{"compound": "SiGe on Si at +1.5% strain, with Ga–Sb pairs", "method": "HSE06 with PBE spin-orbit shift and PBE potential alignment", "remark": "positive if it keeps its carrier in the second material", "valence-band discontinuity ΔE_V [eV]": 0.263, "CBO [eV]": -0.253}
{"compound": "Li₃ScAs₂", "space_group": "P3̄m1", "method": "DFT-HSE06", "theoretical E_g (direct) [eV]": 1.35}
{"compound": "YAlN₂", "space_group": "P3m1", "system": "+1.5% biaxial strain in the (0001) plane", "method": "PBEsol on HSE06 bands+SOC", "orientation-averaged electron mobility at 300 K [cm²/Vs]": 336.5, "electron mobility (strain-plane average, 300 K) [cm²/Vs]": 386.4, "cross-plane electron mobility (normal to the strained plane, 300 K) [cm²/Vs]": 236.8}
{"compound": "Li-doped (10^15 cm⁻³) CuI alloyed with 10% CuBr and grown at 180 °C with an anion share of 0.72", "method": "VASP (PBEsol with hybrid band edges)", "log10 hole carrier concentration (cm-3)": 18.36, "acceptor level above the valence band maximum [eV]": 0.159}
{"compound": "2H-silicon", "system": "at 4 GPa", "method": "DFT-PBEsol", "single-crystal elastic constant C33 [GPa]": 233.7, "single-crystal elastic constant C44 [GPa]": 46.33, "Poisson's ratio ν_H in the Hill approximation": 0.266, "longitudinal acoustic velocity (polycrystalline average) [km s⁻¹]": 8.900, "transverse sound velocity v_t of the polycrystalline aggregate [km s⁻¹]": 5.022, "θ_D from elastic constants [K]": 620.6, "measured": "Si (Fd-3m) at ambient pressure: longitudinal speed of sound = 8.99 km/s (single crystal), transverse speed of sound = 5.84 km/s (approximate); Si (diamond, Fd-3m) at ambient pressure: Poisson's ratio = 0.27 (single crystal, 300 K); Si (phase not stated) at ambient pressure: Debye temperature = 645 K (low-temperature value)"}
{"compound": "K₂Bi₂Ta₂WO₁₂", "space_group": "Pc", "method": "DFT-HSE06", "theoretical band gap [eV]": 2.54}
{"compound": "HfCo₃", "space_group": "Pm3̄m", "method": "DFT-r2SCAN", "ρ [g/cc]": 11.61, "energy relative to competing phases [meV/atom]": 156, "cohesive energy per atom [eV atom⁻¹]": 5.22, "N(E_F) [per eV per atom]": 1.04}
{"compound": "Cs₂ZnGeO₄", "space_group": "I4̄", "method": "r2SCAN+U", "formation energy [eV atom⁻¹]": -1.90}
{"compound": "Rb₅I₃BrCl", "space_group": "R3m", "method": "r2SCAN+rVV10", "ρ [g/cc]": 3.49, "cohesive energy per atom [eV atom⁻¹]": 2.99}
{"compound": "β-C2S", "method": "DFT-r2SCAN", "ρ [g/cc]": 3.33, "energy relative to competing phases [meV/atom]": 14, "cohesive energy per atom [eV atom⁻¹]": 6.20, "measured": "density = 3.27 g/cm³ (form I, monoclinic)"}
{"compound": "InNb2CS2", "space_group": "P-3m1", "method": "r2SCAN+rVV10", "transport spin polarization (negative if minority spins dominate) [%]": 0.0}
{"compound": "NbRu₂Al", "space_group": "P4/mmm", "method": "DFT-PBE", "average volume per atom [A^3/atom]": 14.7, "measured": "NbRu2Al (Fm-3m): volume = 14.43 Å³/atom (diffraction)"}
{"compound": "Li₄NCl", "space_group": "R3̄m", "method": "DFT-r2SCAN", "formation energy [eV atom⁻¹]": -1.01}
{"compound": "CaPd3Al2", "space_group": "P6/mmm", "method": "DFT-r2SCAN", "ρ [g/cc]": 6.45, "energy relative to competing phases [meV/atom]": -20, "cohesive energy per atom [eV atom⁻¹]": 4.47, "N(E_F) [per eV per atom]": 0.23}
{"compound": "fluorite-type rhodium dihydride", "method": "DFT-r2SCAN", "total magnetic moment per atom [μB/atom]": 0.00}
{"compound": "La₂CoH₂", "space_group": "I4/mmm", "method": "DFT-PBE", "ρ [g/cc]": 6.36, "energy relative to competing phases [meV/atom]": 144, "cohesive energy per atom [eV atom⁻¹]": 3.88, "N(E_F) [per eV per atom]": 0.47}
{"compound": "CsBr₃ (cesium tribromide)", "space_group": "Pnma", "method": "G0W0 with the Bethe-Salpeter equation (from r2SCAN)", "remark": "estimated for the indirect exciton, with the direct one at 2.65 eV", "theoretical G0W0+BSE optical gap [eV]": 2.54}
{"compound": "V₂W₃GeC₄", "space_group": "P6̄m2", "system": "no spin", "method": "DFT-r2SCAN", "ρ [g/cc]": 11.81, "cohesive energy per atom [eV atom⁻¹]": 7.01, "N(E_F) [per eV per atom]": 0.47}
{"compound": "niobium-doped WSe₂ with a dopant concentration of 10^20.7 cm⁻³, grown at 1100 °C with anion share 0.35 and a hydrogen partial pressure of 10^0 bar", "method": "VASP (PBEsol with hybrid band edges)", "log10 hole carrier concentration (cm-3)": 20.66, "log10 of the solubility limit in cm⁻³": 20.93, "chemical potential excess over saturation [eV]": -0.130}
{"compound": "Cs₄ZrSe₄", "space_group": "P4̄2₁c", "system": "no spin", "method": "DFT-PBE", "ρ [g/cc]": 3.84, "cohesive energy per atom [eV atom⁻¹]": 3.49}
{"compound": "fluorite-type LaH2", "space_group": "Fm-3m", "system": "-0.5% biaxial strain in the (001) plane", "method": "DFT-PBEsol", "ρ [g/cc]": 5.367, "average nearest-neighbor distance [Å]": 2.419, "shortest bond length from La to its first coordination sphere [Å]": 2.419, "maximum distance from La to its first-shell neighbors [Å]": 2.419, "(001) out-of-plane strain [%]": 0.575, "measured": "unstrained LaH2 (fcc, Fm-3m): density = 5.14 g/cm³"}
{"compound": "AcH₃ (actinium trihydride)", "space_group": "P6₃/m", "method": "DFT-r2SCAN", "total magnetic moment per atom [μB/atom]": 0.00}
{"compound": "LiGdS₂", "space_group": "R3̄m", "method": "DFT-PBE", "ρ [g/cc]": 4.52, "energy relative to competing phases [meV/atom]": -30, "cohesive energy per atom [eV atom⁻¹]": 4.70}
{"compound": "Ti2O3F", "space_group": "Amm2", "method": "DFT-r2SCAN", "maximum local magnetic moment [Bohr magnetons]": 0.49, "magnetization [T]": 0.18, "unsigned degree of spin polarisation at E_F [%]": 100, "energy advantage of parallel spin alignment over the best alternative arrangement [meV per magnetic atom]": 16.5}
{"compound": "K₅Nb(CN)₈", "space_group": "I4̄", "method": "DFT-r2SCAN", "total magnetic moment per atom [μB/atom]": 0.00}
{"compound": "Sc₂AlN₃", "space_group": "I4/mmm", "system": "+4.5% uniaxial strain along [001]", "method": "PET-OMAD-S (machine-learned potential)", "average volume per atom [A^3/atom]": 10.6}
{"compound": "TaIr", "space_group": "Pmma", "method": "DFT-r2SCAN", "rms Fermi velocity [10⁵ m/s]": 4.99}
{"compound": "BAs doped to 10^18.8 cm⁻³ with beryllium and grown at 865 °C with the anion chemical potential a fraction 0.5 of the way from the anion-poor to the anion-rich limit", "method": "HSE (25% exact exchange, 33% in cubic BN) defect energies in mass action", "log10 hole carrier concentration (cm-3)": 18.80, "log10 of the solubility limit in cm⁻³": 18.93, "chemical potential excess over saturation [eV]": -0.0588}
{"compound": "LiAgAs₂Te₄", "space_group": "C2/m", "method": "DD-r2SCANH with spin-orbit coupling", "theoretical band gap [eV]": 0.66}
{"compound": "Ag", "space_group": "Fm-3m", "system": "+0.75% biaxial strain in the (001) plane", "method": "PBEsol+SOC", "theoretical band gap [eV]": 0.00, "measured": "unstrained Ag (Fm-3m): band gap = 0 eV (a metal, no gap)"}
{"compound": "W₂Si₃Ge(010) surface", "space_group": "Amm2", "system": "6.9 Å film", "method": "DFT-r2SCAN", "average nearest-neighbor distance [Å]": 2.520, "height difference between the highest and lowest nuclei in the film [Å]": 5.113, "minimum interatomic distance [Å]": 2.466}
{"compound": "PbSnI4", "space_group": "Pmm2", "method": "rev-vdW-DF2", "average volume per atom [A^3/atom]": 42.5}